DFT results

AgCaSb (P6₃mc), at a temperature of 300 K; r2SCAN+rVV10; lattice component of thermal conductivity (κ_l) 1.4 W/m-K; isotope-pure lattice thermal conductivity (LTC) 1.4 W/m-K; lattice thermal conductivity at a grain size of 100 nm 1.0 W/m-K; lattice contribution to the thermal diffusivity 0.87 mm²/s; C_V/V 1.63 MJ/(m³ K); heat-capacity-weighted mean anharmonic linewidth relative to frequency (%) 5.3 [expt.: AgCaSb (Pnma): thermal conductivity = 0.59 W/(m K) (polycrystal, 98% dense, 300 K, less the electrons' part, laser flash with Dulong-Petit heat capacity)]
CuS₂Sc₆Se₃ (C2/m); r2SCAN; R at λ = 450 nm 28 %; R at λ = 550 nm 33 %; R at λ = 633 nm 43 %; R at λ = 650 nm 45 %
P42/mnm MoO2(001) on I-4 BAsO4(100); r2SCAN+rVV10; d_min (film–substrate) 1.69 Å; interfacial dipole shift -3.25 eV
ThSe2Cl2 (C2/m); r2SCAN+D3(BJ); unit-cell parameter a 6.945 Å; cell length b 13.35 Å; lattice parameter c 6.833 Å; ρ 5.170 g cm⁻³; ⟨d_NN⟩ 2.615 Å; cell angle beta (conventional cell) 110.9 °
Cl₇Cs₃In₂ (I4/mmm); r2SCAN+rVV10; interband ε_2 at 0.5 eV 0.32; interband ε_2 at 0.75 eV 10; interband ε_2 at 1 eV 0.03; interband ε_2 at 1.25 eV 0.00; interband ε_2 at 1.5 eV 0.00; interband ε_2 at 2 eV 0.00
Al2BiSb (I-42d), interstitial Sb; HSE06 (remark: further charges may be stable); (+/0) donor level above the valence band 0.42 eV; (+/0) donor level below the conduction band 0.84 eV
CrSeTe (P3m1); r2SCAN+rVV10; magnetization 0.41 T; Fermi-level spin polarization 37 %
Na2InPuF8 (Pmmm); r2SCAN shifted to the HSE06 gap; refractive index at 589 nm for light polarized along a 1.55; index of refraction for b-polarized light (589 nm) 1.50; refractive index at 589 nm for light polarized along c 1.55
BaFLuTe₂ (P4/mmm); PBEsol; calculated band-gap energy 0.74 eV
Ag₂CuNpO₆ (C2/m); r2SCAN+U; magnitude of m_s(Cu) with SOC 0.26 μ_B
Hf3NbRu2 (P4/mmm); r2SCAN; L* value 79; a* value 1; b* (CIELAB color) 7; CIELAB chroma C* 7
CuHO₅SeTl (P2₁/m); r2SCAN; m*_e (∥ layers) 3.9 m0; electron DOS effective mass 8.2 m0; CB effective density of states at 300 K 5.9e+20 cm^-3; ΔE to next CB (same spin) 0.00 eV; hole effective mass m_h* 30 m0; hole effective mass parallel to the layers 28 m0
trigonal Ge₂Sb₂Te₅(0001) on rhombohedral Bi₄Te₃(101̄4); r2SCAN+rVV10; work of separation per unit area 0.33 J/m^2; d_min (film–substrate) 3.19 Å
CaRu2O6 (P-31m), (0001) surface, ending in half a plane of Ca over 3 O; r2SCAN; calculated electronic band gap of the surface 0.88 eV
alpha-GaO(OH) (Pnma); r2SCAN; C11 261 GPa; C12 110 GPa; C13 81.2 GPa; C22 327 GPa; C23 57.8 GPa; C33 208 GPa
YScIn2N4 (P4mm), -1% biaxial strain in the (001) plane; SevenNet-l3i5+D3(BJ) (machine-learned potential) (remark: without LO-TO splitting); highest-frequency Γ mode without LO–TO splitting 581 cm^-1
In₂Pt₃Sc₂ (C2/m); r2SCAN; volume 19.7 Å^3/atom
PdSb₃ (Im3̄); r2SCAN+rVV10; N(E_F) with SOC 0.55 per eV per atom
AsB₂Mo₅ (I4/mcm); r2SCAN; C11 432 GPa; C12 172 GPa; C13 229 GPa; C33 316 GPa; C44 139 GPa; C66 116 GPa
OF₂ (oxygen difluoride) (Fm3̄m); LDA; near-Fermi-level density of states (DOS, window half-width ≈ 0.2 eV) 1.933 states/eV per atom; avg. Fermi velocity v_F 1.334 10⁵ m/s
B₃N₄Sc (Amm2); PET-OMat-S (machine-learned potential); volume 8.2 Å^3/atom
Al₅Ni₄Ru (P4/mmm); r2SCAN; real part ε_1 of the complex permittivity for 633 nm light -0.44; imaginary part of the dielectric function at 633 nm 10
Fe₂NiRh₅ (I4/mmm); r2SCAN; minimum iron–rhodium bond distance d_min 2.64 Å; minimum nickel–rhodium bond distance d_min 2.64 Å; Rh–Rh nearest-neighbor distance 2.64 Å
ordered HfIn₀.₅Ga₀.₅ (P4/mmm); r2SCAN; formation energy -0.37 eV/atom